DFT results

crystal, symmetry, case, functional, remark, volume [Å³/atom], experiment
K3Na2AgTe3, Amm2, -, BEEF-vdW, -, 34, -
PtAgCu2, R-3m, -, PBEsol, -, 14, -
In6GaP2Sb5, R3m, -, r2SCAN, -, 32, -
chalcopyrite ZnGeP2, I-42d, -, r2SCAN, -, 20, volume = 20.05 Å³/atom (diffraction)
Bi2PdHfO6, P21/c, -, r2SCAN+rVV10, -, 14, -
TbPtGa, Pnma, -, r2SCAN, -, 19, volume = 19.24 Å³/atom (diffraction)
Ti2V2C3, C2/m, -, r2SCAN+rVV10, -, 11, -
IrAl5, P4/mmm, -, r2SCAN, -, 15, -
ZrTiTe2, P-6m2, 4 + 4 superlattice, PBEsol, -, 22, -
MoAs, P-6m2, -3% uniaxial strain along [0001], rMS-RPBEl, -, 16, -
Zn2Al3GaO8, R-3m, -, PBEsol, -, 10, -
B2 AgSc, Pm-3m, -, AM05, -, 19, volume = 19.86 Å³/atom (diffraction)
LaAlPAs, R3m, -, MACE-MPA-0+D3(BJ) (machine-learned potential), -, 28, -
RbCo2Se2, I4/mmm, -, r2SCAN, doubtful: it relaxed to a cell whose proportions differ from the given one's by over 8%, 22, -
Ca3Cd, Cmcm, -, MACE-MPA-0 (machine-learned potential), -, 36, -
Co10Te3, P63/mmc, -, r2SCAN, -, 16, -
beta-Si3N4, -, at 3 GPa, PET-MAD-S 1.6 (machine-learned potential), -, 10, "Si3N4 (P63/m) at ambient pressure: volume = 10.40 Å³/atom (295 K, diffraction)"
ZnBi2F8, C2/m, -, r2SCAN+rVV10, -, 14, -
Ta3WTe2S6, Imm2, -, r2SCAN+rVV10, -, 21, -
La2ZnGa, P4/mmm, -, r2SCAN, -, 27, -
tetragonal SnO, -, -, "MACE-MPA-0 (a learned potential that was trained on PBE), at its own relaxed structure and not DFT's", -, 19, volume = 17.46 Å³/atom (diffraction)
In3GaSe3S, R3m, at 2 GPa, HSE06+D3(BJ), -, 25, -
MnHCl4, C2/c, -, r2SCAN+U+rVV10, -, 24, -
GeSi7, P-4m2, +4.5% biaxial strain in the (001) plane, PET-OMat-S (machine-learned potential), -, 22, -